[PBEsol] cubic rubidium magnesium trifluoride: theoretical band gap Eg = 6.78 eV
[a learned potential, which relaxed it where DFT didn't] Al2CsO4Tl (C2, No. 5): equilibrium volume predicted by a machine-learned interatomic potential = 16.35 Å3/atom, formation energy of the structure optimised solely with a machine-learnt potential = -2.640 eV/atom, E_hull (ML potential only, no DFT relaxation) = 18 meV atom⁻¹
[r2SCAN] Cs2P2Ti (Ibam, No. 72): volume = 35.4 Å3/atom
[r2SCAN+U] Ba6Cr5O16Si (Pmn2_1, No. 31): net spin moment = 0.00 μ_B/atom
[r2SCAN] Nb2O7Ti4 (I4/mmm, No. 139): net spin moment = 0.00 μ_B/atom
[r2SCAN] SrOsO4 (Pc): largest altermagnetic band splitting = 0.17 eV, mean altermagnetic band splitting = 0.034 eV, energy gain of the most stable altermagnetic configuration over the lowest non-altermagnetic one = 2.1 meV per magnetic atom
[r2SCAN] BaHgIn2P2 (R-3m, No. 166): net spin moment = 0.00 μ_B/atom
[G0W0@r2SCAN] demicheleite-(I) (bismuth thioiodide) (Pnma, No. 62), start: r²SCAN: minimum direct band gap Eg (G0W0 on r2SCAN) = 2.71 eV, Eg,dir − Eg (G0W0 on r2SCAN) = 0.02 eV [experiment: smallest direct gap = 1.63 eV (room-temperature photoluminescence peak)]
[PBEsol] YIr4Cd (F-43m): electron-phonon-coupling-weighted log-average phonon energy = 6.4 meV, defect-free London length λL = 102 nm, superconducting coherence length in the clean limit = 6 nm, Fermi-surface variation of the superconducting energy gap Δ = 36 %, λ⟨ω²⟩ = 170 meV²
[r2SCAN] SSeSr (Ima2, No. 46): CBM effective mass = 0.53 m_e
[PBE] rock-salt scandium monophosphide (Fm-3m, No. 225), at 8 GPa: volume = 17.5 Å3/atom [experiment: ScP (Fm-3m) at ambient pressure: volume = 18.74 Å³/atom (diffraction)]
[MACE-MPA-0 (machine-learned potential)] CNTi2 (R-3m, No. 166), O substituting for C, substitution level 1/7: energy of substitution = -3.53 eV